DFT results

## BaMn2Bi2 [I4/mmm], at 2 GPa
r²SCAN results
unit-cell parameter a: 4.442 Å
c: 14.48 Å
crystal density: 7.729 g/cc
average nearest-neighbor distance: 2.981 Å
shortest Mn–neighbor distance in the first coordination shell: 2.808 Å
distance from Mn to its farthest first-shell neighbor: 3.141 Å
experiment: BaMn2Bi2 (ThCr2Si2-type tetragonal, I4/mmm) at ambient pressure: a = 4.49, c = 14.687 Å (300 K, powder XRD)

## Pd9Y2Te [P4/mmm], point defect Fe_Pd (site 2 of 4), 1 in 36
r²SCAN results
unit-cell parameter a: 4.071 Å
c: 12.31 Å
average bond length at the dopant site (12 nearest neighbors): 2.880 Å
volume change per atom: 0.068 %

## BaCo2Ge [P63/mmc]
GGA-PBEsol results
unit-cell parameter a: 4.123 Å
c: 11.10 Å
crystal density: 6.661 g/cc
average nearest-neighbor distance: 2.529 Å
shortest Co–neighbor distance in the first coordination shell: 2.387 Å
distance from Co to its farthest first-shell neighbor: 2.407 Å

## Zr3PdAu2Zn3 [P-62m]
GGA-PBEsol results
unit-cell parameter a: 7.434 Å
c: 3.249 Å
crystal density: 10.36 g/cc
average nearest-neighbor distance: 2.705 Å
minimum atomic pair distance r_min: 2.639 Å

## Mg2ZrIr3 [P2/m], Hf substituting for Zr, 1 in 8
r²SCAN results
unit-cell parameter a: 4.479 Å
unit-cell edge length b: 6.284 Å
c: 7.063 Å
average bond length at the dopant site (14 nearest neighbors): 2.926 Å
volume change per atom: -0.136 %

## m-NbLaO4
GGA-PBEsol results
unit-cell parameter a: 7.247 Å
unit-cell edge length b: 11.42 Å
c: 5.156 Å
crystal density: 6.030 g/cc
average nearest-neighbor distance: 1.973 Å
interaxial angle β in the conventional cell: 130.2 °
experiment: a = 5.558, b = 11.529, c = 5.201 Å (monoclinic fergusonite, 300 K, I2/a setting, powder XRD, on the paper's own axes), density 5.906 g/cm³ (monoclinic, powder, X-ray density, XRD unit cell)

## Hg2CdSe3 [Cc]
r²SCAN results
unit-cell parameter a: 7.561 Å
unit-cell edge length b: 13.10 Å
c: 7.567 Å
crystal density: 7.057 g/cc
average nearest-neighbor distance: 2.666 Å
interaxial angle β in the conventional cell: 109.5 °

## BaLa2O4 [Cmcm], -0.75% uniaxial strain along [100]
r²SCAN results
unit-cell parameter a: 3.601 Å
unit-cell edge length b: 12.05 Å
c: 11.79 Å
crystal density: 6.219 g/cc
average nearest-neighbor distance: 2.438 Å
shortest La–neighbor distance in the first coordination shell: 2.354 Å

## Al3Y2Si2 [C2/m], -1.2% biaxial strain in the (100) plane
r²SCAN results
unit-cell parameter a: 10.21 Å
unit-cell edge length b: 3.992 Å
c: 6.533 Å
crystal density: 3.999 g/cc
average nearest-neighbor distance: 2.626 Å
shortest Si–neighbor distance in the first coordination shell: 2.370 Å
experiment: Al3Y2Si2 (C2/m): a = 10.22, b = 4.035, c = 6.617 Å (X-ray diffraction, on the paper's own axes)

## SnSc6MgN8 [P-42m]
r²SCAN results
unit-cell parameter a: 4.879 Å
c: 9.679 Å

## Mg2CdZnO4 [P-4m2]
r²SCAN results
unit-cell parameter a: 3.307 Å
c: 9.372 Å
crystal density: 4.705 g/cc
average nearest-neighbor distance: 2.002 Å

## AuPdSc2 [P4/mmm], point defect Hf_Sc, 1 in 16
r²SCAN results
unit-cell parameter a: 3.344 Å
c: 6.680 Å
average bond length at the dopant site (14 nearest neighbors): 3.066 Å
volume change per atom: 0.198 %